Simulation summary

B1 LaTe
functional: GGA-PBEsol
mean linear thermal expansion coefficient at 300 K: 11.52 10⁻⁶/K
mean Grüneisen parameter at 300 K: 1.706
heat capacity at constant pressure at 300 K: 50.60 J/(mol K)
entropy at 298.15 K: 89.76 J/(mol K)
experimental value: linear thermal expansion coefficient = 18 10⁻⁶/K (293 to 573 K, X-ray)

hexagonal La2O2S, P = 16 GPa
functional: GGA-PBEsol
lowest optical phonon at the zone centre (negative if imaginary): 123.5 cm⁻¹
mean linear thermal expansion coefficient at 300 K: 4.516 10⁻⁶/K
mean Grüneisen parameter at 300 K: 1.149
heat capacity at constant pressure at 300 K: 106.10 J/(mol K)
entropy at 298.15 K: 115.35 J/(mol K)
experimental value: La2O2S (hexagonal, P-3m1) at ambient pressure: linear thermal expansion coefficient = 6 10⁻⁶/K (single crystal, along c)

delafossite CuInO2 (space group #166)
functional: GGA-PBE
lowest optical phonon at the zone centre (negative if imaginary): 122.0 cm⁻¹
mean linear thermal expansion coefficient at 300 K: 5.444 10⁻⁶/K
thermal expansion coefficient across the c axis at 300 K: 6.206 10⁻⁶/K
thermal expansion coefficient along the c axis at 300 K: 3.919 10⁻⁶/K
mean Grüneisen parameter at 300 K: 0.777
heat capacity at constant pressure at 300 K: 82.28 J/(mol K)

VW (space group #221)
functional: DFT-LDA
mean linear thermal expansion coefficient at 300 K: 5.552 10⁻⁶/K
mean Grüneisen parameter at 300 K: 1.665
heat capacity at constant pressure at 300 K: 46.88 J/(mol K)
entropy at 298.15 K: 56.52 J/(mol K)

rock-salt ScN (space group Fm-3m)
functional: PET-OMAD-S (machine-learned potential)
mean linear thermal expansion coefficient at 300 K: 7.915 10⁻⁶/K
mean Grüneisen parameter at 300 K: 1.643
heat capacity at constant pressure at 300 K: 37.82 J/(mol K)
entropy at 298.15 K: 29.58 J/(mol K)
experimental value: linear thermal expansion coefficient = 8.4 10⁻⁶/K (face-centred cubic, 293 to 1343 K), heat capacity = 37 J/(mol K), standard entropy = 29.7 J/(mol K) (298.15 K)

BeCo2O4 (space group #227)
functional: r2SCAN+U, harmonic, at constant volume
harmonic heat capacity at 298 K by r2SCAN+U: 107.8 J/(mol K)

Ta (space group Im-3m)
functional: GGA-PBEsol
mean linear thermal expansion coefficient at 300 K: 6.664 10⁻⁶/K
mean Grüneisen parameter at 300 K: 1.773
heat capacity at constant pressure at 300 K: 25.43 J/(mol K)
entropy at 298.15 K: 41.25 J/(mol K)
experimental value: linear thermal expansion coefficient = 6.6 10⁻⁶/K (fibre), Grüneisen parameter = 1.75 (293 K, from expansion), heat capacity = 25.36 J/(mol K) (bcc, 298 K), standard entropy = 41.5 J/(mol K) (298 K)

LiAlO2 (space group #164)
functional: r2SCAN, harmonic, at constant volume
harmonic heat capacity at 298 K by r2SCAN: 67.2 J/(mol K)
experimental value: LiAlO2 (phase not stated): heat capacity = 16.21 cal/(mol K) (298 K)

K2PtTe2 (space group #71), element: Te
functional: a learned potential, harmonic, at constant volume, on a structure that the potential relaxed and DFT didn't
harmonic heat capacity at 298 K by a learned potential: 121.5 J/(mol K)

LiBaSF (space group #129)
functional: PBEsol, harmonic
ratio of the lowest phonon gap's upper edge to its lower (1 if there is no gap) by PBEsol: 1
zero-point energy by PBEsol: 40.4 meV per atom
vibrational entropy at 298 K by PBEsol: 114.8 J/(mol K)
harmonic heat capacity at 298 K by PBEsol: 89.6 J/(mol K)

Ir2BeGe2 (space group #164), element: Ge
functional: PBEsol, harmonic, at constant volume
harmonic heat capacity at 298 K by PBEsol: 115.0 J/(mol K)

Li8SrSi (space group #166), element: Sr
functional: PET-MAD, harmonic (on a structure that the potential relaxed and DFT didn't)
ratio of the lowest phonon gap's upper edge to its lower (1 if there is no gap) by a learned potential: 1.04
zero-point energy by a learned potential: 44.4 meV per atom
vibrational entropy at 298 K by a learned potential: 274 J/(mol K)
harmonic heat capacity at 298 K by a learned potential: 219 J/(mol K)
mean frequency of Sr's vibrations by a learned potential: 73 cm⁻¹

rock-salt NaI, P = 0.5 GPa
functional: GGA-PBEsol
mean linear thermal expansion coefficient at 300 K: 35.48 10⁻⁶/K
mean Grüneisen parameter at 300 K: 1.666
heat capacity at constant pressure at 300 K: 51.42 J/(mol K)
entropy at 298.15 K: 94.96 J/(mol K)
experimental value: NaI (Fm-3m) at ambient pressure: heat capacity = 52.1 J/(mol K) (298.15 K, evaluated compilation), standard entropy = 98.53 J/(mol K) (298 K); NaI (NaCl type, Fm-3m) at ambient pressure: linear thermal expansion coefficient = 48 10⁻⁶/K; NaI (rock salt, Fm-3m) at ambient pressure: Grüneisen parameter = 1.744 (single crystal, 300 K, thermodynamic)

TlCuBe2Te4 (space group I-4)
functional: PBEsol, harmonic
ratio of the lowest phonon gap's upper edge to its lower by PBEsol (1 if there is no gap): 2.31
zero-point energy by PBEsol: 34.9 meV per atom
vibrational entropy at 298 K by PBEsol: 292.0 J/(mol K)

SrAs2O6 (space group #162)
functional: PET-OMAD-S (machine-learned potential)
lowest optical phonon at the zone centre (negative if imaginary): 123.2 cm⁻¹
mean linear thermal expansion coefficient at 300 K: 5.951 10⁻⁶/K
mean Grüneisen parameter at 300 K: 0.800
heat capacity at constant pressure at 300 K: 162.36 J/(mol K)
entropy at 298.15 K: 158.94 J/(mol K)

BAlSb2 (space group #160)
functional: GGA-PBEsol
lowest optical phonon at the zone centre (negative if imaginary): 55.01 cm⁻¹
mean linear thermal expansion coefficient at 300 K: 4.811 10⁻⁶/K
thermal expansion coefficient across the c axis at 300 K: 4.355 10⁻⁶/K
thermal expansion coefficient along the c axis at 300 K: 5.724 10⁻⁶/K
mean Grüneisen parameter at 300 K: 0.626
heat capacity at constant pressure at 300 K: 86.16 J/(mol K)

Pd2CuGa (space group #139)
functional: a learned potential, harmonic, on a structure that the potential relaxed and DFT didn't
ratio of the lowest phonon gap's upper edge to its lower (1 if there is no gap) by a learned potential: 1
zero-point energy by a learned potential: 28.6 meV per atom
vibrational entropy at 298 K by a learned potential: 139.2 J/(mol K)

Tc6CoGe (space group #187)
functional: PBEsol, harmonic
ratio of the lowest phonon gap's upper edge to its lower (1 if there is no gap) by PBEsol: 1
zero-point energy by PBEsol: 34.8 meV per atom
vibrational entropy at 298 K by PBEsol: 236.0 J/(mol K)

ZnO, P = 4 GPa
functional: PET-OMAD-S (machine-learned potential)
lowest optical phonon at the zone centre (negative if imaginary): 81.19 cm⁻¹
mean linear thermal expansion coefficient at 300 K: 2.943 10⁻⁶/K
mean Grüneisen parameter at 300 K: 0.493
heat capacity at constant pressure at 300 K: 39.88 J/(mol K)
entropy at 298.15 K: 45.38 J/(mol K)
experimental value: ZnO (P63mc) at ambient pressure: Grüneisen parameter = 0.81; ZnO (hexagonal, P63mc) at ambient pressure: standard entropy = 44 J/(mol K); ZnO (wurtzite, P63mc) at ambient pressure: heat capacity = 40.2 J/(mol K) (298 K); ZnO (zincite, P63mc) at ambient pressure: linear thermal expansion coefficient = 4 10⁻⁶/K

rock-salt LaSb
functional: GGA-PBEsol
mean linear thermal expansion coefficient at 300 K: 10.13 10⁻⁶/K
mean Grüneisen parameter at 300 K: 1.446
heat capacity at constant pressure at 300 K: 49.38 J/(mol K)
entropy at 298.15 K: 86.12 J/(mol K)

NaYS2 (space group #166), P = 0.5 GPa
functional: GGA-PBEsol
lowest optical phonon at the zone centre (negative if imaginary): 132.0 cm⁻¹
mean linear thermal expansion coefficient at 300 K: 16.06 10⁻⁶/K
thermal expansion coefficient across the c axis at 300 K: 11.77 10⁻⁶/K
thermal expansion coefficient along the c axis at 300 K: 24.65 10⁻⁶/K
mean Grüneisen parameter at 300 K: 1.364
heat capacity at constant pressure at 300 K: 94.40 J/(mol K)

K2Se3 (space group #18)
functional: a learned potential, harmonic, on a structure that the potential relaxed and DFT didn't
ratio of the lowest phonon gap's upper edge to its lower (1 if there is no gap) by a learned potential: 1.43
zero-point energy by a learned potential: 21.9 meV per atom
vibrational entropy at 298 K by a learned potential: 214.0 J/(mol K)

NiAl (space group #166)
functional: GGA-PBEsol
lowest optical phonon at the zone centre (negative if imaginary): 101.3 cm⁻¹
mean linear thermal expansion coefficient at 300 K: 14.96 10⁻⁶/K
mean Grüneisen parameter at 300 K: 2.035
heat capacity at constant pressure at 300 K: 46.96 J/(mol K)
entropy at 298.15 K: 54.44 J/(mol K)
experimental value: NiAl (Pm-3m): linear thermal expansion coefficient = 15 10⁻⁶/K, heat capacity = 10.984 cal/(mol K) (298 K); NiAl (cubic, Pm-3m): standard entropy = 54.1 J/(mol K) (298 K)

Be3ZnSe4 (space group #215)
functional: GGA-PBEsol
mean linear thermal expansion coefficient at 300 K: 7.121 10⁻⁶/K
mean Grüneisen parameter at 300 K: 0.854
heat capacity at constant pressure at 300 K: 168.00 J/(mol K)
entropy at 298.15 K: 201.84 J/(mol K)

LuRh3B (space group #221)
functional: PET-OMAD-S (machine-learned potential)
lowest optical phonon at the zone centre (negative if imaginary): 92.85 cm⁻¹
mean linear thermal expansion coefficient at 300 K: 7.820 10⁻⁶/K
mean Grüneisen parameter at 300 K: 1.688
heat capacity at constant pressure at 300 K: 111.25 J/(mol K)
entropy at 298.15 K: 163.70 J/(mol K)

LaRuGeSi (space group Cmcm)
functional: PBEsol, quasi-harmonic to first order, at constant pressure
heat capacity at constant pressure at 300 K by PBEsol: 93.6 J/(mol K)

KBe4AsSe3 (space group #38)
functional: PET-OMat, harmonic (on a structure that the potential relaxed and DFT didn't)
ratio of the lowest phonon gap's upper edge to its lower (1 if there is no gap) by a learned potential: 1.59
zero-point energy by a learned potential: 49.4 meV per atom
vibrational entropy at 298 K by a learned potential: 247.5 J/(mol K)
harmonic heat capacity at 298 K by a learned potential: 189.9 J/(mol K)

Li2ZrN2 (space group #164)
functional: PBEsol, harmonic, at constant volume
harmonic heat capacity at 298 K by PBEsol: 89.0 J/(mol K)

anti-NiAs-type NbN
functional: r2SCAN, quasi-harmonic to first order, at constant pressure, with the electrons' part, if any
heat capacity at constant pressure at 300 K by r2SCAN: 37.6 J/(mol K)
experimental value: NbN (phase not stated): heat capacity = 43.35 J/(mol K) (298 K)

calcite-type CrBO3
functional: harmonic phonons (r2SCAN+U, with PBE+U's Born charges)
ratio of the lowest phonon gap's upper edge to its lower (1 if there is no gap) by r2SCAN+U: 1.02
zero-point energy by r2SCAN+U: 107.5 meV per atom
vibrational entropy at 298 K by r2SCAN+U: 54.5 J/(mol K)
harmonic heat capacity at 298 K by r2SCAN+U: 73.0 J/(mol K)

Ti2RhGa8 (space group #123)
functional: r2SCAN, harmonic
ratio of the lowest phonon gap's upper edge to its lower (1 if there is no gap) by r2SCAN: 1
zero-point energy by r2SCAN: 28.7 meV per atom
vibrational entropy at 298 K by r2SCAN: 384 J/(mol K)

LiBaSb (space group #194)
functional: r2SCAN, harmonic, at constant volume
harmonic heat capacity at 298 K by r2SCAN: 70.2 J/(mol K)